Simulation summary

* rocksalt YSe in Fm-3m: DFT-PBEsol (remark: without LO-TO splitting) highest zone-center phonon 213 cm-1
* PbMgSeTe in R3m: DFT (LDA) (remark: without LO-TO splitting) highest zone-center phonon 205 cm-1
* 3R-CuAlO<sub>2</sub>: DFT-PBEsol (remark: without LO-TO splitting) highest zone-center phonon 756 cm-1 [observed: highest zone-centre phonon = 767.2 cm⁻¹ (rhombohedral delafossite, Raman spectroscopy)]
* rocksalt TaC in Fm-3m: DFT-PBEsol (remark: without LO-TO splitting) highest zone-center phonon 561 cm-1
* hcp Cd in P6<sub>3</sub>/mmc, at 1 GPa: PBE+D4 (remark: without LO-TO splitting) highest zone-center phonon 125 cm-1
* ordered InP<sub>0.5</sub>As<sub>0.5</sub> in R-3m: DFT-PBEsol (remark: without LO-TO splitting) highest zone-center phonon 210 cm-1
* LaAgAl<sub>2</sub> in P4/nmm: optB88-vdW (remark: without LO-TO splitting) highest zone-center phonon 220 cm-1
* B2 TiRu in Pm-3m, at 9 GPa: DFT-r2SCAN (remark: without LO-TO splitting) highest zone-center phonon 249 cm-1
* PtIn2 in Fm-3m: DFT-PBEsol (remark: without LO-TO splitting) highest zone-center phonon 139 cm-1
* PdCdF<sub>6</sub> in R-3: DFT-PBEsol (remark: without LO-TO splitting) highest zone-center phonon 581 cm-1
* calcite (CaCO<sub>3</sub>): DFT-PBEsol (remark: without LO-TO splitting) highest zone-center phonon 1431 cm-1 [observed: CaCO3 (calcite, R-3c): highest zone-centre phonon = 1440 cm⁻¹ (powder, film, micro-Raman)]
* akimotoite (MgSiO<sub>3</sub>) in R-3, -1.5% biaxial strain in the (0001) plane: DFT-PBEsol (remark: without LO-TO splitting) highest zone-center phonon 797 cm-1 [observed: unstrained MgSiO3 (R-3): highest zone-centre phonon = 802 cm⁻¹ (powder, 293 K, Raman spectroscopy)]